First-principles data

Crystal, Space group, System, Method, Volume [Å³/atom], experimental value
Li₆U₂ZrN₆, "P3̄1m, no. 162", -, DFT-r2SCAN, 11.2, -
Fe4Zn, I4/m, -, DFT-r2SCAN, 12.1, -
Ti₂Ni₃Zn, "P3̄m1, no. 164", -, DFT-r2SCAN, 12.7, -
CeSb₃S₆, "P2₁/m, no. 11", -, r2SCAN+rVV10, 25.2, -
C₁₂H₁₂N₂O₄S₂, "C2/c, no. 15", -, r2SCAN+rVV10, 10.3, -
NbIrCu₄, "F4̄3m, no. 216", -, r2SCAN-L, 12.9, -
ordered Ge₀.₅Si₀.₅C, "R3m, no. 160", [0001] axis strained uniaxially by -0.5%, SOGGA11, 11.4, -
LiRhPdSi, F-43m, -, DFT-r2SCAN, 12.3, -
ZnGa2Te4, I-42m, -, r2SCAN+rVV10, 29.9, -
ordered In₀.₅Al₀.₅P₀.₇₅As₀.₂₅, "P4̄m2, no. 115", -, DFT-HSE06, 23.6, -
MgZrGa2, P4/mmm, -, MACE-MPA-0 (machine-learned potential), 18.3, -
Pb₃Sn₂SeTe₄, "I4/mmm, no. 139", -, r2SCAN+rVV10, 32.2, -
ScMgZrIn, "Pmmm, no. 47", -, DFT-r2SCAN, 22.2, -
Ti₃SSe₃Te₂, "P3m1, no. 156", -, r2SCAN+D3(BJ), 23.1, -
Y2TiAu3Al4, P-4m2, -, DFT-r2SCAN, 19.6, -
CaAg₅SbO₆, "P3̄1c, no. 163", -, DFT-r2SCAN, 14.4, -
Zr₆C₅, "C2/m, no. 12", -, DFT-r2SCAN, 14.3, -
Ba3Sr, I4/mmm, -, HSE03, 65.3, -
ordered Cs₀.₅Rb₀.₅Na₂CuS₂, "Cmmm, no. 65", -, BEEF-vdW, 28.6, -
ScAuGaAl₄, "P4/mmm, no. 123", -, DFT-HSE06, 17.8, -
MgZn2-type ErRe₂, -, -, DFT-r2SCAN, 18.2, -
ordered LiHgP₀.₅Sb₀.₅, "R3m, no. 160", [11̄00] axis strained uniaxially by -1.5%, DFT (LDA), 20.7, -
orthorhombic EuF₃, -, -, PET-OMat-S (machine-learned potential), 13.7, volume = 12.74 Å³/atom (diffraction)
Mg2SnGeN4, Pc, -, DFT-r2SCAN, 12.8, -
Cs2CuNbSe4, Fddd, -, HSE06+D3, 31.4, "volume = 33.39 Å³/atom (293 K, diffraction)"
Yb₃Co, "Pnma, no. 62", -, DFT-r2SCAN, 25.9, -
BaNi₃Si₂, "P6₃/mmc, no. 194", -, DFT-r2SCAN, 16.8, -
NiRh₄Si₂, "R3̄m, no. 166", -, DFT-r2SCAN, 13.3, -
α-ThC₂, -, -, DFT-r2SCAN, 15.7, volume = 14.69 Å³/atom (diffraction)
ordered Cd₀.₅Zn₀.₅SiAs₂, "I4̄, no. 82", "biaxial ε_∥ = -1%, (100) plane", PBE0, 22.5, -
AgLi₂IrH₆, "P3̄m1, no. 164", -, SG4, 10.3, -
Mg₃Y₃Cu₂Ga, "P6̄2m, no. 189", -, PET-OMat-S (machine-learned potential), 22.0, -